Calculated properties

Q: What does r2SCAN with spin–orbit coupling give for ZnMnInS4 in Imma?
A: The spin magnetisation is 0.33 T.

Q: What does r2SCAN meta-GGA give for beryllium telluride in No. 216?
A: The largest longitudinal e is 0.29 C/m², the largest longitudinal d is 2.7 pC/N, the largest shear d is 4.8 pC/N, the size of hydrostatic d is 0.0 pC/N, the largest longitudinal g is 37.3 mV m/N and the largest thickness coupling k2 is 0.9 %.

Task: estimate the r2SCAN meta-GGA result for Na3Cd2SbO6 in C2/m (at 300 K).
Answer: lattice thermal conductivity 4.5 W/(m K), isotopically pure lattice thermal conductivity 4.5 W/(m K), lattice thermal conductivity in 100 nm grains 2.9 W/(m K), lattice thermal diffusivity 1.6 mm²/s, isochoric heat capacity 2.73 MJ/(m³ K) and heat capacity weighted anharmonic linewidth percent of frequency 3.4

Task: estimate the r2SCAN+rVV10 result for beryllium selenide in No. 164 (remark: without LO-TO splitting).
Answer: highest zone-center phonon 512 cm⁻¹
When BeSe (F-43m) is measured, the highest zone-centre phonon is 501 cm⁻¹ (film, Raman scattering).

Q: What does PBEsol+DMFT at 600 K give for AgVF7 in No. 74 (double counting: following, bands: pbesol, kelvin: 600)?
A: The magnetic ions' share of the states at the poorer edge of the gap by DMFT, taken as 0 if there is no gap or a wide band sets it is 3 %.

Task: estimate the r2SCAN meta-GGA result for the Zr2PdGa (110) surface in No. 123 (4.3 Å film).
Answer: surface energy 1.57 J/m²

Task: estimate the r2SCAN meta-GGA result for Ca6AgIn2 in P42/mnm (remark: metallic, and in good metals electrons carry most of the heat).
Answer: bulk over shear modulus 1.45, longitudinal sound speed 4.12 km/s, transverse sound speed 2.47 km/s, mean sound speed 2.73 km/s, Debye temperature 258 K and minimum lattice thermal conductivity 0.51 W/(m K)

Task: estimate the HSE06 hybrid DFT result for KCrCl2F in P4/mmm.
Answer: calculated band gap 1.43 eV